α-germanium, defect pair of a substitutional Sn atom and a substitutional Bi atom / r2SCAN / association energy (energy released on pairing) for (Bi_Ge–Sn_Ge)¹⁺ from Bi_Ge¹⁺ + Sn_Ge⁰: -0.03 eV
Na₄BaAs₂ (No. 166) / r2SCAN / wavenumber of the lowest-lying optical phonon at the Brillouin zone centre (negative if imaginary): 62.40 cm^-1
Ag2ZnSiS4 (Pc) / r2SCAN+rVV10 / r2SCAN-BTE κ_l ∥ a at 300 K: 0.60 W/(m·K) / κ_lat,b (300 K, BTE, r2SCAN): 0.55 W/(m·K) / c-axis lattice thermal conductivity at 300 K from the Boltzmann transport equation with r2SCAN: 0.57 W/(m·K) / mean free path above which phonons carry half of the heat at 300 K (Boltzmann transport, r²SCAN): 10.7 nm / κ_L (avg., isotopically pure, 300 K, r2SCAN-BTE): 0.58 W/(m·K) / four-phonon contribution to the total scattering rate of heat-carrying phonons at 300 K (BTE, r2SCAN): 26.5 %
TlAcI (No. 166) / r2SCAN+rVV10 / E_vac − E_CBM (monolayer): 3.38 eV / monolayer thickness excluding van der Waals radii: 8.63 Å / lattice strain on going from bulk to free-standing monolayer: -0.2 % / centre-to-centre layer separation in the crystal: 11.82 Å / shortest interlayer contact: 4.27 Å
La₄BiAsS₂ (No. 10) / r2SCAN+rVV10 / elastic stiffness constant C46: 23.0 GPa
C15 CaAl₂ / r2SCAN / CIELAB lightness L*: 77 / a*: 8 / CIE b*: -9 / colour coordinate C* (CIELAB): 12
HfTaRe (001) surface (No. 129), slab: large / RPBE / adsorption energy of atomic oxygen at the GGA-RPBE level: -2.271 eV
KCuSe (P63/mmc) / r2SCAN / F_vib(50 K): 23 meV atom⁻¹ / F_vib(100 K): 17 meV atom⁻¹ / F_vib(200 K): -7 meV atom⁻¹ / F_vib(298 K): -43 meV atom⁻¹ / F_vib(600 K): -197 meV atom⁻¹ / F_vib(1000 K): -461 meV atom⁻¹
MgSe2 (C2/m) / PET-OMat-S (machine-learned potential) / formation enthalpy: -0.74 eV/atom
TaNi9Si2 (P4/mmm) / r2SCAN / CIELAB lightness L*: 82 / a*: 1 / CIE b*: 4 / colour coordinate C* (CIELAB): 5
MgAlPO (No. 29) / r2SCAN+rVV10 / mass density: 2.61 g/cm^3 / formation energy with respect to competing phases: 117 meV atom⁻¹ / E_coh: 4.75 eV/atom
PbZrO4 (I41md) / r2SCAN / electronic dielectric constant: 5.47 / phonon contribution to the static permittivity: 21.4 / optical refractive index: 2.34 / optical anisotropy Δn: 0.134 / optical reflectivity at photon energies below E_g: 0.161 / α_el: 11.5 Å³ per formula unit
Li₄InAsO₆ (No. 5), antisite In on the As sublattice, in the growth that favours it most / r2SCAN with HSE06 band edges / E_f(q = 0, E_F = E_VBM): 2.71 eV / E_f(q = -1, E_F = E_VBM): 3.02 eV / E_f(q = -2, E_F = E_VBM): 4.62 eV
InGaAlP3 (P3m1) / PET-OMAD-S (machine-learned potential) (remark: without LO-TO splitting) / maximum zone-center phonon frequency (no LO-TO splitting): 428 cm^-1
Li₂SrPuCl₈ (No. 2) / r2SCAN+U / magnitude of C_Q(Sr): 41.9 MHz / highest nuclear quadrupole resonance frequency of strontium: 6.41 MHz
Ba₃Mn₃Hg₂As₃ (No. 129) / r2SCAN / G: 21 GPa / Young modulus: 53 GPa
Y3PS6 (Cmc21) / r2SCAN / electron effective mass: 1.30 mₑ
alpha-P3N5 (C2/c), electrons / r2SCAN with spin–orbit coupling / Seebeck coefficient (1e+18 cm⁻³ doping, 600 K): -688 μV K⁻¹ / Seebeck coefficient (1e+19 cm⁻³ doping, 600 K): -490 μV K⁻¹ / Seebeck coefficient (1e+20 cm⁻³ doping, 600 K): -293 μV K⁻¹
LiGaVO₄ (No. 12) / r2SCAN+U / volume: 10.1 Å³/atom
Ba7Bi3O2 (I4/mmm), neutral Bi vacancy (9-fold site), 24-atom cell, from the pure elements / PBEsol / formation energy: 3.52 eV
scandium monogermanide (111)/yttrium oxyorthogermanate (201̄) / r2SCAN+rVV10 (remark: this method failed a lab check: work of separation) / W_sep: 1.35 J/m2
Cu3N (Pm-3m), +0.8% biaxial strain in the (110) plane / HSE06 (remark: without LO-TO splitting) / maximum zone-center phonon frequency (no LO-TO splitting): 666 cm^-1 [observed: Cu3N (cubic anti-ReO3, Pm-3m): highest zone-centre phonon 629.1 cm⁻¹ (film, FTIR reflectivity and transmissivity)]
Nb₅Ru (No. 123) / HSE06 (remark: doubtful: it includes the strain energy of another functional's geometry) / formation enthalpy: -0.19 eV/atom
C₁₂H₁₂Cl₄Cu₂N₆ (111̄) surface (No. 15), terminated by H (out of 3 H) over 2 H (out of 3 H) and 2 H, from the bulk band edges / r2SCAN+rVV10 / CBM depth below vacuum: 4.34 eV